formula & space group & system & experiment & theory & remark & highest optical phonon frequency at Γ [cm^-1] \\
\hline
Mg$_{2}$STe & No. 122 & - & - & r2SCAN & without LO-TO splitting & 330 \\
CuTlO2 & R-3m & - & - & LDA & without LO-TO splitting & 634 \\
MnAgZnIn & No. 99 & -2.25% uniaxial strain along [110] & - & HSE06 & doubtful: it relaxed to a cell whose proportions differ from the given one's by over 8%; without LO-TO splitting & 184 \\
BaFe2F8 & C2 & - & - & r²SCAN+U & without LO-TO splitting & 580 \\
IrCo$_{7}$ & No. 225 & - & - & SevenNet-0 (machine-learned potential) & without LO-TO splitting & 240 \\
ScIn2AlO6 & C2/m & - & - & MACE-MPA-0+D3(BJ) (machine-learned potential) & without LO-TO splitting & 679 \\
Ba$_{3}$Si$_{2}$Ge$_{2}$ & No. 71 & - & - & HSE06 & without LO-TO splitting & 392 \\
ZnCd$_{4}$S$_{2}$Te$_{3}$ & No. 160 & - & - & MACE-MPA-0 (machine-learned potential) & without LO-TO splitting & 258 \\
AgPS & Pnma & +2.4% biaxial strain in the (001) plane & - & r2SCAN & without LO-TO splitting & 515 \\
PtIn$_{7}$GeO$_{8}$ & No. 216 & - & - & r2SCAN & has imaginary modes; without LO-TO splitting & 726 \\
InBiSe$_{4}$ & No. 13 & - & - & MACE-MPA-0 (machine-learned potential) & without LO-TO splitting & 231 \\
BaSnO$_{2}$ & No. 14 & - & - & r2SCAN & without LO-TO splitting & 621 \\
HfScZnGa & No. 119 & on the lattice of HfTiZnGa & - & PET-OMAD-S (machine-learned potential) & without LO-TO splitting & 279 \\
CaZr$_{2}$SO$_{8}$ & No. 65 & - & - & PBEsol & doubtful: two programs disagree under PBEsol; without LO-TO splitting & 825 \\
SrCa$_{2}$MgAu$_{4}$ & No. 166 & - & - & PET-OMAD-S (machine-learned potential) & without LO-TO splitting & 236 \\
Sc$_{6}$Ru$_{3}$Au$_{2}$ & No. 71 & - & - & PET-OMat-S (machine-learned potential) & without LO-TO splitting & 274 \\
Ba3Rh(BO3)3 & R-3 & - & - & r2SCAN & without LO-TO splitting & 1281 \\
HgZnSn$_{2}$Bi$_{4}$ & No. 82 & - & - & r2SCAN & without LO-TO splitting & 157 \\
α-zinc molybdate & - & - & ZnMoO4 (P2/c): highest zone-centre phonon = 878 cm⁻¹ (powder, FT-Raman) & HSE06 & without LO-TO splitting & 1030 \\
Rb$_{2}$MnU$_{3}$O$_{11}$ & No. 167 & - & - & r²SCAN+U & without LO-TO splitting & 813 \\
GeBiTe3 & R-3 & - & - & r²SCAN+D3(BJ) & without LO-TO splitting & 292 \\
KIrSe$_{2}$ & No. 164 & - & - & PBEsol & without LO-TO splitting & 221 \\
Mg$_{2}$MnVN$_{4}$ & No. 31 & - & - & r2SCAN & has imaginary modes; without LO-TO splitting & 771 \\
V$_{2}$O$_{5}$ (vanadium pentoxide) & No. 55 & - & V2O5 (layered V2O5 (PDF 41-1426), Pmmn): highest zone-centre phonon = 996 cm⁻¹ (powder, operando Raman spectroscopy) & r2SCAN & has imaginary modes; without LO-TO splitting & 1050 \\